{"formula": "LiGe2N3 (Cmc21, Z = 4, powder, time-of-flight neutron diffraction)", "source": "measured", "unit cell volume": "265.8 Å³, or 11.08 Å³ per atom"}
{"formula": "CaKRu4P4 (1144-type tetragonal, P4/mmm, 10 atoms per cell, 300 K, powder XRD)", "source": "measured", "unit cell volume": "178.8 Å³, or 17.88 Å³ per atom"}
{"formula": "La3AuSiS7 (P63, Z = 2, single crystal, 100 K, single-crystal X-ray diffraction)", "source": "measured", "unit cell volume": "543.6 Å³, or 22.65 Å³ per atom"}
{"formula": "Li2Se (antifluorite, Fm-3m, 12 atoms per cell)", "source": "measured", "unit cell volume": "216.5 Å³, or 18.05 Å³ per atom"}
{"formula": "GeSe2 (I-42d, 12 atoms per cell, powder X-ray diffraction)", "source": "measured", "unit cell volume": "318.3 Å³, or 26.52 Å³ per atom"}
{"formula": "LiAl (NaTl type, Fd-3m, Z = 8, 300 K)", "source": "measured", "unit cell volume": "258.5 Å³, or 16.16 Å³ per atom"}
{"formula": "YbCuSi (P63/mmc, Z = 2, diffraction)", "source": "measured", "unit cell volume": "105.6 Å³, or 17.60 Å³ per atom"}
{"formula": "BiCu3Fe4O12 (cubic AA'3B4O12-type perovskite, Im-3, 40 atoms per cell)", "source": "measured", "unit cell volume": "410.7 Å³, or 10.27 Å³ per atom"}
{"formula": "C3H2N3 (P21/c, Z = 8, 100 K, diffraction)", "source": "measured", "unit cell volume": "712.9 Å³, or 11.14 Å³ per atom"}
{"formula": "Rb4CdCl6 (K4CdCl6 type, R-3c, hexagonal axes, 66 atoms per cell)", "source": "measured", "unit cell volume": "2086 Å³, or 31.61 Å³ per atom"}
{"formula": "Ca3CuRhO6 (C2/c, 44 atoms per cell, diffraction)", "source": "measured", "unit cell volume": "535.4 Å³, or 12.17 Å³ per atom"}
{"formula": "HfCo3B2 (R-3m, hexagonal axes, 54 atoms per cell, polycrystal, powder XRD)", "source": "measured", "unit cell volume": "554.5 Å³, or 10.27 Å³ per atom"}
{"formula": "Mn4SiTeBr2O7 (P21/m, Z = 2, 293 K, diffraction)", "source": "measured", "unit cell volume": "462.4 Å³, or 15.41 Å³ per atom"}
{"formula": "K2CuSi4O10 (P21/m, 68 atoms per cell, diffraction)", "source": "measured", "unit cell volume": "961.4 Å³, or 14.14 Å³ per atom"}
{"formula": "Ba2S3 (I41md, Z = 4, single crystal, X-ray diffraction)", "source": "measured", "unit cell volume": "595.8 Å³, or 29.79 Å³ per atom"}
{"formula": "SrLaCuS3 (Pnma, Z = 4, powder X-ray diffraction)", "source": "measured", "unit cell volume": "536 Å³, or 22.33 Å³ per atom"}
{"formula": "Ce3Sn (Pm-3m, 4 atoms per cell, diffraction)", "source": "measured", "unit cell volume": "119.6 Å³, or 29.90 Å³ per atom"}
{"formula": "NaLa2IrO6 (P21/c, Z = 2, diffraction)", "source": "measured", "unit cell volume": "267.1 Å³, or 13.35 Å³ per atom"}
{"formula": "Sr2GeSe4 (Ama2, Z = 4, X-ray diffraction)", "source": "measured", "unit cell volume": "803.5 Å³, or 28.70 Å³ per atom"}
{"formula": "YNiAl (P-62m, 9 atoms per cell, polycrystal, powder X-ray diffraction)", "source": "measured", "unit cell volume": "164.6 Å³, or 18.29 Å³ per atom"}
{"formula": "TbOF (rhombohedral, R-3m, 18 atoms per cell, hexagonal axes)", "source": "measured", "unit cell volume": "244.8 Å³, or 13.60 Å³ per atom"}
{"formula": "SrMnF6 (BaGeF6 type, R-3m, hexagonal axes, Z = 3, powder, X-ray diffraction)", "source": "measured", "unit cell volume": "289.4 Å³, or 12.06 Å³ per atom"}
{"formula": "CdHo2S4 (spinel, Fd-3m, Z = 8)", "source": "measured", "unit cell volume": "1394 Å³, or 24.89 Å³ per atom"}
{"formula": "Ba2ScIrO6 (Fm-3m, Z = 4, 3 K, neutron powder diffraction)", "source": "measured", "unit cell volume": "539.2 Å³, or 13.48 Å³ per atom"}